Computed values

We ran HSE06@PBE on GaAlN₂ (R3m) and found that its calculated band-gap energy is 4.01 eV.
When GaTeCl (P1) is calculated with hybrid DFT (HSE06), the calculated band-gap energy is 3.35 eV.
When AcRh₂ (Fd-3m) is calculated with DFT-PBEsol, the calculated band-gap energy is 0.00 eV.
When SrMgSi (P63/mmc) is calculated with DFT (LDA), the calculated band-gap energy is 0.00 eV.
When Cu2B6S3 (F4132) (no spin) is calculated with r²SCANh, the calculated band-gap energy is 1.93 eV.
When unstrained MgO (cubic, Fm-3m) is measured, the band gap is 7.5 eV. We ran GW (G0W0@PBE) on rock-salt magnesium oxide (-1% biaxial strain in the (111) plane) and found that its calculated band-gap energy is 7.34 eV.
When MgSnP₂ (I-42d) is calculated with G0W0 with spin-orbit coupling, the calculated band-gap energy is 2.38 eV.
In experiments on unstrained AlSb (F-43m), the band gap is 1.6 eV. When aluminum antimonide (F-43m) (+4.5% biaxial strain in the (001) plane, other dimensions held) is calculated with DFT (r2SCAN), the calculated band-gap energy is 1.13 eV.
We ran DFT-PBE on MnCo₃P₂ (Pmn2₁) and found that its calculated band-gap energy is 0.00 eV.
We ran DFT-PBE on AgAuCl4 (C2/c) and found that its calculated band-gap energy is 0.93 eV.
When SnSiGe₂ (P3m1) is calculated with optB88-vdW, the calculated band-gap energy is 0.00 eV.
We ran GW (G0W0@LDA) on BaAlSiH (P3m1) and found that its calculated band-gap energy is 1.05 eV.
We ran GW (G0W0@PBE) on potassium telluride (Fm-3m) and found that its calculated band-gap energy is 3.74 eV.
Measurements on La2O3 (P-3m1) find a band gap of 5.4 eV. We ran DFT-PBEsol on lanthanum oxide (Pnma) and found that its calculated band-gap energy is 2.37 eV.
When Cs₂PdC₂ (P-3m1) is calculated with DFT-PBEsol, the calculated band-gap energy is 1.60 eV.
Measurements on KCaF3 (Pnma) find a band gap of 10.86 eV. We ran DFT-PBE on potassium calcium fluoride (Pm-3m) and found that its calculated band-gap energy is 6.14 eV.